Simulation summary

| crystal | space group | case | functional | atomic volume [Å^3/atom] | experimental value |
|---|---|---|---|---|---|
| orthorhombic Rh2VSi | Cmcm | - | r2SCAN meta-GGA | 13.4 | - |
| rhombohedral Zr3TiCo8 | R3m | - | r2SCAN meta-GGA | 13.6 | - |
| tetragonal BaSr2Ca3 | P4/mmm | -2% biaxial strain in the (100) plane | DFT (PBEsol) | 46.9 | - |
| MnP-type NiSi | - | - | r2SCAN+rVV10 | 11.8 | volume = 12.15 Å³/atom (diffraction) |
| tetragonal MnCo3Ga4 | P4/mmm | +2% uniaxial strain along [001] | HISS | 13.3 | - |
| hexagonal V4GaGeC2 | P-6m2 | - | r2SCAN meta-GGA | 11.8 | - |
| cubic Co2Si | Fm-3m | -2% biaxial strain in the (001) plane | r2SCAN meta-GGA | 11.7 | unstrained Co2Si (Pnma): volume = 10.89 Å³/atom (diffraction) |
| tetragonal MgFeP | P4/nmm | - | r2SCAN meta-GGA | 14.8 | - |
| Ag2MgSnS4 | I-4 | - | r2SCAN+rVV10 | 23.6 | - |
| monoclinic NbV2Pt8 | C2/m | - | r2SCAN meta-GGA | 15.1 | - |
| Sc4PtZnGa2 | R-3m | - | r2SCAN meta-GGA | 18.4 | - |
| trigonal SrCaSi4 | P-3m1 | - | r2SCAN meta-GGA | 22.4 | - |
| Ti2NbMo | Pmmm | - | r2SCAN meta-GGA | 16.7 | - |
| triclinic Mo2O2ICl7 | P1 | - | vdW-DF-C09 | 22.6 | - |
| orthorhombic BaPt5Au7 | Imm2 | - | r2SCAN meta-GGA | 18.7 | - |
| tetragonal Pt9Zn2In | P4/mmm | - | r2SCAN meta-GGA | 15.2 | - |
| Nb2MoCu | P4/mmm | - | r2SCAN meta-GGA | 15.9 | - |
| hexagonal Ba5Al5Ge | P-6m2 | - | r2SCAN meta-GGA | 31.5 | - |
| rhombohedral TaBe3 | R-3m | - | DFT-LDA | 9.9 | - |
| rock-salt LaSb | Fm-3m | - | r2SCAN+rVV10 | 34.8 | volume = 33.93 Å³/atom (diffraction) |
| triclinic ReSi18N30H11 | P1 | - | r2SCAN meta-GGA | 10.2 | - |
| hexagonal Pb5Se4Te | P63/mmc | - | GFN1-xTB (tight binding) | 33.6 | - |
| triclinic Na2ZrSn2O7 | P-1 | - | r2SCAN+rVV10 | 14.0 | - |
| zinc-blende GaSb | F-43m | - | HSE06+D3 | 27.6 | - |